Calculated properties

| compound | symmetry | case | theory | remark | volume [Å³ per atom] | measured |
|---|---|---|---|---|---|---|
| intermetallic Y2Cu2Al3 | C2/m | - | DFT (r2SCAN) | - | 18.6 | - |
| intermetallic MnFe2Pt2Ni5 | P4/mmm | -1% uniaxial strain parallel to [100] | DFT-PBEsol | - | 11.8 | - |
| VTiSiC3 | P3m1 | - | AM05 | - | 11.4 | - |
| ScTi2B2N2 | R-3m | - | DFT (r2SCAN) | - | 9.6 | - |
| intermetallic LiHfRhPb | F-43m | - | DFT (r2SCAN) | - | 17.0 | - |
| NbRhSn half-Heusler | - | - | DFT (r2SCAN) | - | 19.5 | volume 19.21 Å³/atom (diffraction) |
| HgCd3Te4 | P-4m2 | - | r2SCAN+rVV10 | - | 34.6 | - |
| cesium vanadium bromide (CsVBr6) | F-43m | - | DFT (r2SCAN) | - | 37.4 | - |
| intermetallic CaIrAl6 | P4/mmm | - | DFT (r2SCAN) | - | 19.2 | - |
| K6SnI8 | Fm-3m | - | r2SCAN+rVV10 | - | 45.0 | - |
| K2NiF4-type dicalcium silicate | I4/mmm | - | MACE-MPA-0+D3(BJ) (machine-learned potential) | - | 10.7 | Ca2SiO4 (P21/c): volume 14.02 Å³/atom (298 K, diffraction) |
| aluminum tin telluride (Al2SnTe) | I-42d | - | HSEsol | - | 29.6 | - |
| Cu3TeS3Br | R3m | - | DFT (r2SCAN) | - | 20.6 | - |
| Au2Ga3Al | P-4m2 | - | DFT (r2SCAN) | - | 18.6 | - |
| intermetallic Ni4Au | C2/m | - | hybrid DFT (HSE06) | doubtful: the cell isn't fully relaxed | 13.1 | - |
| CaCuTeF | P4/nmm | - | DFT (LDA) | - | 17.8 | - |